YGa2Co3 (P6/mmm, Z = 3, diffraction) by measurement -> volume of the conventional unit cell 273.2 Å³
Na6MnCl8 (Mg6MnO8 type, Fm-3m, 60 atoms per cell, powder, 300 K, X-ray and neutron diffraction) by measurement -> volume of the conventional unit cell 1415 Å³
K3NaMo2O8 (C2/c, 56 atoms per cell, 290 K, diffraction) by measurement -> volume of the conventional unit cell 960 Å³
YBi2ClO4 (P4/mmm, 8 atoms per cell, diffraction) by measurement -> volume of the conventional unit cell 131.7 Å³
C6H5N6Cl (Pc, Z = 2, 293 K, diffraction) by measurement -> volume of the conventional unit cell 410.7 Å³
GaAg (Pm-3m, 2 atoms per cell, diffraction) by measurement -> volume of the conventional unit cell 31.89 Å³
YO (Fm-3m, Z = 4, polycrystal, X-ray diffraction of pellets) by measurement -> volume of the conventional unit cell 115.6 Å³
Pu (ε (bcc), Im-3m, 2 atoms per cell, 803 K) by measurement -> volume of the conventional unit cell 48.31 Å³
BaFe12O19 (P63/mmc, 64 atoms per cell, 298 K, XRD) by measurement -> volume of the conventional unit cell 697.4 Å³
KNdS2O8 (P21/c, 48 atoms per cell, diffraction) by measurement -> volume of the conventional unit cell 653.2 Å³
RbAuSe2O8 (C2/m, 24 atoms per cell, diffraction) by measurement -> volume of the conventional unit cell 373.2 Å³
Li3InO3 (P-3c1, Z = 12, diffraction) by measurement -> volume of the conventional unit cell 832.8 Å³
C7H2Br5 (P-1, 28 atoms per cell, 273 K, diffraction) by measurement -> volume of the conventional unit cell 494.1 Å³
Ca10(PO4)6Cl2 (apatite, P63/m, 42 atoms per cell) by measurement -> volume of the conventional unit cell 539 Å³
TaRh3 (Pm-3m, 4 atoms per cell, diffraction) by measurement -> volume of the conventional unit cell 57.51 Å³
Cs2NaAs7 (P21/c, 40 atoms per cell, 200 K, diffraction) by measurement -> volume of the conventional unit cell 1304 Å³
C10H15N3O8 (P1, Z = 1, 291 K, diffraction) by measurement -> volume of the conventional unit cell 316.2 Å³
CS2NF5 (P-1, Z = 2, diffraction) by measurement -> volume of the conventional unit cell 282.9 Å³
SnH4S2O10 (P21/c, Z = 2, 293 K, diffraction) by measurement -> volume of the conventional unit cell 369.3 Å³
KPuCO5 (P63/mmc, 16 atoms per cell) by measurement -> volume of the conventional unit cell 220.6 Å³
Cu3AsS4 (I-42m, Z = 2, single crystal, single-crystal X-ray diffraction) by measurement -> volume of the conventional unit cell 292.2 Å³
GdH11C5O8 (P21/m, 50 atoms per cell, 100 K, diffraction) by measurement -> volume of the conventional unit cell 493.8 Å³
YbAl3Pd2 (P6/mmm, Z = 3, 140 K, diffraction) by measurement -> volume of the conventional unit cell 312.9 Å³
Ni2B (I4/mcm, Z = 4) by measurement -> volume of the conventional unit cell 105.8 Å³
Gd2Zr2O7 (pyrochlore, Fd-3m, 88 atoms per cell, powder XRD) by measurement -> volume of the conventional unit cell 1159 Å³
Sm4Ga16Co3 (P4/mmm, 23 atoms per cell, 293 K, diffraction) by measurement -> volume of the conventional unit cell 409.7 Å³
Rb2U3MnO11 (R-3c, hexagonal axes, Z = 6, 296 K, diffraction) by measurement -> volume of the conventional unit cell 1522 Å³
TbInAu2 (Heusler type, Fm-3m, Z = 4, 298 K, cubic cell doubled relative to CsCl cell) by measurement -> volume of the conventional unit cell 330.4 Å³
Cu2S (β, hexagonal, P63/mmc, 6 atoms per cell, high-temperature phase, 376.5-708 K) by measurement -> volume of the conventional unit cell 91.34 Å³
MoS2 (hexagonal, P63/mmc, Z = 2) by measurement -> volume of the conventional unit cell 106.1 Å³
Ti5Si3 (D8_8, P63/mcm, 16 atoms per cell) by measurement -> volume of the conventional unit cell 249.8 Å³
Zr (hcp, P63/mmc, 2 atoms per cell, polycrystal, 97.6% purity, textured) by measurement -> volume of the conventional unit cell 46.53 Å³